Experimental results

[experimental] Ca3V2Si3O12 (garnet, Ia-3d, 160 atoms per cell, 298 K, X-ray diffraction): unit-cell volume = 1758 Å³, or 10.99 Å³ per atom
[experimental] K2NiO2 (I4/mmm, Z = 2, diffraction): unit-cell volume = 200.6 Å³, or 20.06 Å³ per atom
[experimental] URhAl (ZrNiAl type, P-62m, Z = 3): unit-cell volume = 168.8 Å³, or 18.76 Å³ per atom
[experimental] CuBiSCl2 (orthorhombic Cmcm, Cmcm, 20 atoms per cell, precession-assisted 3D electron diffraction): unit-cell volume = 436.9 Å³, or 21.85 Å³ per atom
[experimental] TeCl4 (C2/c, 80 atoms per cell, diffraction): unit-cell volume = 2418 Å³, or 30.23 Å³ per atom
[experimental] CdSe (wurtzite, P63mc, 4 atoms per cell): unit-cell volume = 112.2 Å³, or 28.05 Å³ per atom
[experimental] OsB2 (orthorhombic, Pmmn, 6 atoms per cell, powder XRD): unit-cell volume = 54.89 Å³, or 9.15 Å³ per atom
[experimental] Tm2O3 (I213, 80 atoms per cell, diffraction): unit-cell volume = 1164 Å³, or 14.55 Å³ per atom
[experimental] Al8Cu4Y (Mn12Th type, I4/mmm, 26 atoms per cell): unit-cell volume = 393.8 Å³, or 15.15 Å³ per atom
[experimental] BiLa (NaCl type, Fm-3m, 8 atoms per cell): unit-cell volume = 284.8 Å³, or 35.60 Å³ per atom
[experimental] Li15Si4 (I-43d, 76 atoms per cell, 295 K, synchrotron powder XRD at ambient pressure): unit-cell volume = 1236 Å³, or 16.26 Å³ per atom
[experimental] K3Mn2F7 (tetragonal, I4/mmm, Z = 2): unit-cell volume = 380.3 Å³, or 15.84 Å³ per atom
[experimental] RbClO3 (KBrO3 type, R3m, hexagonal axes, 15 atoms per cell): unit-cell volume = 261.3 Å³, or 17.42 Å³ per atom
[experimental] CdIn2Se4 (α, P-42m, 7 atoms per cell, 300 K): unit-cell volume = 196.1 Å³, or 28.02 Å³ per atom
[experimental] ErSF (P4/nmm, Z = 2, diffraction): unit-cell volume = 95.61 Å³, or 15.94 Å³ per atom
[experimental] Re (hexagonal, P63/mmc, 2 atoms per cell): unit-cell volume = 29.38 Å³, or 14.69 Å³ per atom
[experimental] Co23B6 (Fm-3m, 116 atoms per cell, single crystal, single-crystal X-ray diffraction): unit-cell volume = 1145 Å³, or 9.87 Å³ per atom
[experimental] Rb2O (fluorite, Fm-3m, Z = 4): unit-cell volume = 302.1 Å³, or 25.18 Å³ per atom
[experimental] Sr3In2Ge3O12 (garnet, Ia-3d, Z = 8): unit-cell volume = 2132 Å³, or 13.32 Å³ per atom
[experimental] Li2ZrTeO6 (R3, hexagonal axes, Z = 3, diffraction): unit-cell volume = 321 Å³, or 10.70 Å³ per atom
[experimental] C8H6Br2CdN4 (Cmcm, 84 atoms per cell, 223 K, diffraction): unit-cell volume = 1106 Å³, or 13.17 Å³ per atom
[experimental] RbSn3As3 (Pnma, 28 atoms per cell): unit-cell volume = 826.5 Å³, or 29.52 Å³ per atom
[experimental] CeB2C2 (P4/mbm, Z = 2, diffraction): unit-cell volume = 111.9 Å³, or 11.19 Å³ per atom
[experimental] Ho2HgO4 (C2/m, Z = 4, diffraction): unit-cell volume = 414.4 Å³, or 14.80 Å³ per atom
[experimental] SmFe4P12 (Im-3, 34 atoms per cell): unit-cell volume = 475.1 Å³, or 13.97 Å³ per atom
[experimental] NbP (non-centrosymmetric tetragonal, I41md, Z = 4, 300 K, powder XRD): unit-cell volume = 126.6 Å³, or 15.82 Å³ per atom
[experimental] SiB3 (Imma, 64 atoms per cell, single crystal, 295 K, single-crystal X-ray diffraction): unit-cell volume = 655.3 Å³, or 10.24 Å³ per atom
[experimental] Mg(AlC)2 (P-3m1, Z = 1, single crystal, single-crystal X-ray diffraction): unit-cell volume = 57.34 Å³, or 11.47 Å³ per atom
[experimental] ScIr (Pm-3m, Z = 1): unit-cell volume = 32.95 Å³, or 16.48 Å³ per atom
[experimental] Al2ZnO4 (Fd-3m, Z = 8, diffraction): unit-cell volume = 528.5 Å³, or 9.44 Å³ per atom
[experimental] Rb2KAlF6 (elpasolite, Fm-3m, Z = 4, single crystal, 293 K, single-crystal X-ray diffraction): unit-cell volume = 656 Å³, or 16.40 Å³ per atom
[experimental] BaMg2Bi2 (Al2CaSi2 type, P-3m1, 5 atoms per cell, X-ray diffraction): unit-cell volume = 168.1 Å³, or 33.63 Å³ per atom